Computed values

When α-Ti ((0001) in-plane biaxial strain of -2.4%, no out-of-plane cell relaxation) is calculated with r2SCAN, the density of states within about 0.2 eV of the Fermi energy is 0.869 states/eV per atom, the ħω_p (directional average) is 3.960 eV, the ωp (basal plane) is 3.836 eV, the bare c-axis plasma frequency ωp,c is 4.196 eV, the mean ρ0 × λ over crystal directions is 11.99 10⁻¹⁶ Ω m² and the basal-plane ρλ is 13.38 10⁻¹⁶ Ω m². Experimentally, unstrained Ti (P63/mmc) has a plasma energy of 2.52 eV (Drude fit by eye to infrared optical constants). When C3Ta2Zr (space group P-3m1) is calculated with PBEsol, the density of states within about 0.2 eV of the Fermi energy is 0.290 states/eV per atom. When hexagonal B2Hf is calculated with r2SCAN, the density of states within about 0.2 eV of the Fermi energy is 0.097 states/eV per atom, the ħω_p (directional average) is 4.856 eV, the ωp (basal plane) is 4.921 eV, the mean ρ0 × λ over crystal directions is 21.50 10⁻¹⁶ Ω m², the basal-plane ρλ is 20.95 10⁻¹⁶ Ω m² and the ρλ along the c-axis is 22.68 10⁻¹⁶ Ω m². We ran PBE on O3Ti2 (space group P-3m1) and found that its density of states within about 0.2 eV of the Fermi energy is 0.462 states/eV per atom. We ran r2SCAN+SOC on MoSiC2 (space group R3m) and found that its density of states within about 0.2 eV of the Fermi energy is 0.352 states/eV per atom and its Fermi velocity averaged over the Fermi surface is 3.139 10⁵ m/s. We ran LDA on the (010) surface of Ta2NbCN2 (space group Amm2) (18.5 Å film) and found that its density of states within about 0.2 eV of the Fermi energy is 0.391 states/eV per atom. We ran RPBE+D3 on hcp Cd (space group P63/mmc) (-1.5% biaxial strain in the (10-10) plane) (remark: doubtful) and found that its density of states within about 0.2 eV of the Fermi energy is 0.302 states/eV per atom and its ΔE vs. the undeformed cell is 2.227 meV atom⁻¹. We ran r2SCAN on Sb2SrZn2 (space group P-3m1) (remark: doubtful) and found that its density of states within about 0.2 eV of the Fermi energy is 0.019 states/eV per atom. We ran LDA on GeSiTi (space group Fdd2) and found that its density of states within about 0.2 eV of the Fermi energy is 0.373 states/eV per atom. We ran WC on LaAl4 (space group I4/mmm) and found that its density of states within about 0.2 eV of the Fermi energy is 0.504 states/eV per atom. We ran PBE on α-CTa2 (space group P-3m1) (at 9 GPa) and found that its density of states within about 0.2 eV of the Fermi energy is 0.228 states/eV per atom and its Fermi velocity averaged over the Fermi surface is 4.528 10⁵ m/s. We ran PBEsol on Heusler Ni2SnTi and found that its density of states within about 0.2 eV of the Fermi energy is 0.651 states/eV per atom, its Fermi velocity averaged over the Fermi surface is 3.118 10⁵ m/s, its G_Hill is 41.51 GPa, its polycrystalline Young's modulus (Hill) is 115.4 GPa, its C11 is 194.4 GPa and its C12 is 163.8 GPa. We ran PBEsol on fluorite-type H2Nb (space group Fm-3m) (uniaxial [001] strain of +2.4%, laterally clamped) and found that its density of states within about 0.2 eV of the Fermi energy is 0.335 states/eV per atom, its Fermi velocity averaged over the Fermi surface is 5.378 10⁵ m/s, its ħω_p (directional average) is 5.909 eV, its ωp (basal plane) is 5.793 eV, its bare c-axis plasma frequency ωp,c is 6.135 eV and its mean ρ0 × λ over crystal directions is 8.215 10⁻¹⁶ Ω m². When TiMo (space group Cmmm) is calculated with PBEsol, the density of states within about 0.2 eV of the Fermi energy is 1.137 states/eV per atom, the Fermi velocity averaged over the Fermi surface is 4.659 10⁵ m/s, the ħω_p (directional average) is 7.200 eV and the mean ρ0 × λ over crystal directions is 5.320 10⁻¹⁶ Ω m². When CaCu5 (space group P6/mmm) (cell parameters taken from YCu5) is calculated with LDA, the density of states within about 0.2 eV of the Fermi energy is 0.440 states/eV per atom. When CY2 (space group R-3m) (at 4.5 GPa) is calculated with PBE, the density of states within about 0.2 eV of the Fermi energy is 0.908 states/eV per atom and the Fermi velocity averaged over the Fermi surface is 2.345 10⁵ m/s. When Au (space group Fm-3m) (-1.5% biaxial strain in the (110) plane) is calculated with r2SCAN, the density of states within about 0.2 eV of the Fermi energy is 0.270 states/eV per atom, the Fermi velocity averaged over the Fermi surface is 14.32 10⁵ m/s, the ħω_p (directional average) is 9.144 eV, the mean ρ0 × λ over crystal directions is 8.527 10⁻¹⁶ Ω m² and the avg. in-plane stress (+ = tension) is -0.207 GPa. Measurements on unstrained Au (Fm-3m) find a plasma energy of 9.03 eV. When B2 AlIr (space group Pm-3m) (at 6 GPa) is calculated with r2SCAN (remark: doubtful), the density of states within about 0.2 eV of the Fermi energy is 0.193 states/eV per atom. When hcp Re (space group P63/mmc) (+3% biaxial strain parallel to (10-10)) is calculated with LDA+SOC, the density of states within about 0.2 eV of the Fermi energy is 0.797 states/eV per atom. When face-centered cubic Ag is calculated with PBE, the density of states within about 0.2 eV of the Fermi energy is 0.260 states/eV per atom and the Fermi velocity averaged over the Fermi surface is 14.34 10⁵ m/s. We ran PBE on Pd (space group Fm-3m) (at 8 GPa) and found that its density of states within about 0.2 eV of the Fermi energy is 2.141 states/eV per atom, its Fermi velocity averaged over the Fermi surface is 2.879 10⁵ m/s, its G_Hill is 53.46 GPa, its polycrystalline Young's modulus (Hill) is 148.0 GPa, its C11 is 251.9 GPa and its C12 is 192.6 GPa. In experiments on Pd (Fm-3m) at ambient pressure, the shear modulus is 50 GPa, the Young's modulus is 113 GPa (291 K) and the C11 is 227.1 GPa (single crystal, 300 K). In experiments on Pd (fcc, Fm-3m) at ambient pressure, the C12 is 176.04 GPa (single crystal, 300 K, adiabatic). We ran PBE on diamond-cubic Ge (space group Fd-3m) (remark: doubtful) and found that its density of states within about 0.2 eV of the Fermi energy is 0.014 states/eV per atom. When NbSe4Ti (space group R-3m) is calculated with LDA, the density of states within about 0.2 eV of the Fermi energy is 0.779 states/eV per atom. We ran r2SCAN on Cu3Ni (space group Pm-3m) and found that its density of states within about 0.2 eV of the Fermi energy is 0.510 states/eV per atom. We ran AM05 on AgCuAl (space group P3m1) (on the lattice of PtCuAl) and found that its density of states within about 0.2 eV of the Fermi energy is 0.295 states/eV per atom and its Fermi velocity averaged over the Fermi surface is 9.028 10⁵ m/s. We ran PBEsol on Al3Zr (space group Pm-3m) (cell parameters taken from ZrIr3) and found that its density of states within about 0.2 eV of the Fermi energy is 0.406 states/eV per atom and its Fermi velocity averaged over the Fermi surface is 7.825 10⁵ m/s. When CNRuTi (space group P3m1) is calculated with PBEsol, the density of states within about 0.2 eV of the Fermi energy is 0.464 states/eV per atom, the Fermi velocity averaged over the Fermi surface is 2.983 10⁵ m/s, the ħω_p (directional average) is 3.519 eV, the ωp (basal plane) is 4.241 eV, the bare c-axis plasma frequency ωp,c is 1.085 eV and the mean ρ0 × λ over crystal directions is 14.48 10⁻¹⁶ Ω m². We ran r2SCAN+rVV10 on a freestanding sheet of SSnTe (bilayer, 180° twist, Te on top of S) and found that its density of states within about 0.2 eV of the Fermi energy is 0.298 states/eV per atom and its adhesion energy between the two layers is 0.170 J/m^2. When VRuSi (space group F-43m) (on the lattice of VCoSi) is calculated with PBEsol, the density of states within about 0.2 eV of the Fermi energy is 1.285 states/eV per atom and the Fermi velocity averaged over the Fermi surface is 2.762 10⁵ m/s. We ran PBEsol on AuLi3 (space group Fm-3m) (-3% uniaxial deformation along [001]) and found that its density of states within about 0.2 eV of the Fermi energy is 0.322 states/eV per atom, its Fermi velocity averaged over the Fermi surface is 7.423 10⁵ m/s, its ħω_p (directional average) is 5.973 eV, its ωp (basal plane) is 6.020 eV, its bare c-axis plasma frequency ωp,c is 5.878 eV and its ΔE vs. the undeformed cell is 0.429 meV atom⁻¹. When TiP-type AsZr (space group P63/mmc) (+3.6% biaxial strain parallel to (0001)) is calculated with r2SCAN, the density of states within about 0.2 eV of the Fermi energy is 0.373 states/eV per atom, the ΔE vs. the undeformed cell is 30.02 meV atom⁻¹ and the avg. in-plane stress (+ = tension) is 6.297 GPa. We ran WC on C2TaTi (space group P4/mmm) and found that its density of states within about 0.2 eV of the Fermi energy is 0.296 states/eV per atom and its Fermi velocity averaged over the Fermi surface is 6.865 10⁵ m/s.